Calculated properties

Ag3CuCl4 in Pmn21; derived from HSE06, and from the study of self-trapping (r2SCAN, with the carrier's self-interaction removed), with any spin-orbit correction; calculated band gap (including any spin-orbit correction) minus the self-trapped hole level depth 1.44 eV
RbAsCl3F in P1, no. 1, -3% (001) biaxial strain; PBEsol (remark: doubtful); unit cell dimension a 4.957 angstrom; length of lattice vector b 5.088 angstrom; unit cell dimension c 8.083 angstrom; minimum first-shell distance around F 1.764 angstrom; distance from fluorine to the furthest atom in its first coordination sphere 1.764 angstrom; (001) out-of-plane strain 3.124 %
Ba2Au2Al in C2/m, no. 12; r2SCAN; formation energy -0.67 eV/atom
SrLa5Mg4 in P4/mmm, no. 123; r2SCAN; V/N 34.6 Å³ per atom
V6CrNi in Cmmm, no. 65; r2SCAN; formation energy -0.04 eV/atom
K2ZrSi3O9 in P63/m, holes; HSE06 with spin–orbit coupling (remark: The holes are so heavy that they may hop rather than move in bands, which the calculation assumes); thermopower at 300 K for a doping level of 1e+18 cm⁻³ 756 μV/K; thermopower at 300 K for a doping level of 1e+19 cm⁻³ 558 μV/K; thermopower at 300 K for a doping level of 1e+20 cm⁻³ 360 μV/K; thermopower at 300 K for a doping level of 1e+21 cm⁻³ 170 μV/K
BaSr2Sb2 in P-3m1, at 600 K; r2SCAN+rVV10; 3rd-order/2nd-order force ratio in percent for thermal displacements with classical statistics 28; percentage share of four-phonon interactions in the scattering of heat-conducting phonons 12; off-diagonal contribution to lattice thermal conductivity in percent 12
LaAl3Ge2 in P63/mmc, Si substituting for Al (7-fold site), 1 in 18; PET-OMat-S (machine-learned potential); energy of substitution 0.45 eV
CsBa2ReO6 in R-3, no. 148; r2SCAN with spin–orbit coupling; SOC-induced valence-band spin splitting 0.00 meV; k-linear spin-splitting coefficient of the valence band 0.00 eV Å; spin-splitting energy ΔE (CB) 0.00 meV; spin-splitting strength α in the conduction band 0.00 eV Å
Mg2Ag5In5 in Pmmm, no. 47; r2SCAN; real part of the relative permittivity at 633 nm -20; ε″(633 nm) 19
GaPSeS3 in P1, no. 1; r2SCAN; energy above the convex hull 3 meV per atom; E_coh 3.41 eV/atom; ρ 3.20 g/cm^3
Tl2HgSe2 in Pbam; rev-vdW-DF2; ρ 8.32 g/cm^3; energy relative to competing phases 28 meV per atom
MoO3(100) deposited on MgH2(110); r2SCAN+rVV10; work per unit area to separate the interface into two free surfaces 0.222 J/m^2; shortest film–substrate distance 2.16 angstrom; interface dipole 0.0118 eV
zinc-blende GaP in F-43m, Mg on Ga's site next to Zn on Ga's site; HSE06; Eb for p-type limit, EF = Ev (isolated defects minus complex) 0.04 eV; Eb for EF = Ev + Eg/2 (isolated defects minus complex) -0.35 eV; Eb for n-type limit, EF = Ec (isolated defects minus complex) -0.35 eV; Eb for neutral pair from neutral constituents (isolated defects minus complex) 0.04 eV
TlAlF6 in R-3, no. 148; r2SCAN (remark: doubtful: two programs disagree under PBEsol); hole eff. mass (directional harmonic avg.) 2.716 m_0; Voigt-Reuss-Hill Poisson ratio ν_VRH 0.173
Zn3N2 in R-3c; HSE06 (remark: doubtful); calculated smallest valence-to-conduction band gap at the same k-point 1.079 eV; vs observed: Zn3N2 (Ia-3): optical gap 1.25 eV (film, optical transmission)
SnIrO4 in Cmmm, no. 65; r2SCAN; Im ε_inter at ħω = 3 eV 3.1; Im ε_inter at ħω = 5 eV 3.6
Rb2TlF3 in C2/m, no. 12; r2SCAN; density of states effective mass for electrons 0.95 m_0; effective density of states for electrons at T = 300 K 2.3e+19 cm⁻³; energy distance from the lowest conduction band to the next 0.53 eV; effective mass of holes 4.2 m_0; hole DOS mass mdh 6.2 m_0; effective density of states in the valence band at 300 K 3.8e+20 cm⁻³
BaMn2O(PO4)2 in C2, no. 5; r2SCAN+U; spin splitting between the valence band edges 0.87 eV; E_CBM(opposite spin) − E_CBM 1.66 eV
Bi2O2Se(101)/CuScO2(10-10) heterojunction; r2SCAN+rVV10 with HSE06 band edges; valence band offset (Bi2O2Se relative to CuScO2) 0.568 eV; conduction band offset (Bi2O2Se relative to CuScO2) -2.14 eV
MgSiSbP in I212121, (013) surface; r2SCAN; surface energy per unit area 0.58 J/m^2
Zr2TiNiPd3As4 in Pm, no. 6; r2SCAN; G-modulus 57.0 GPa; Young modulus 150 GPa; Poisson's ratio ν 0.32; ρ 7.92 g/cm^3; bulk modulus B 135 GPa; elastic anisotropy index Aᵁ 0.19
AlSb(001)–CoSi interface; r2SCAN with HSE06 band edges (remark: this method failed a lab check: a barrier's change between two contacts on one III–V crystal; this method failed a lab check: a barrier's change between two nitrides or other such compounds on Si or Ge); electron injection barrier 0.82 eV; hole injection barrier 0.75 eV
Sr2BiScO6 in P21/c, no. 14, conduction electrons; HSE06 with spin–orbit coupling; thermopower at 300 K for a doping level of 1e+18 cm⁻³ -498 μV/K; thermopower at 300 K for a doping level of 1e+19 cm⁻³ -307 μV/K; thermopower at 300 K for a doping level of 1e+20 cm⁻³ -147 μV/K; thermopower at 300 K for a doping level of 1e+21 cm⁻³ -48 μV/K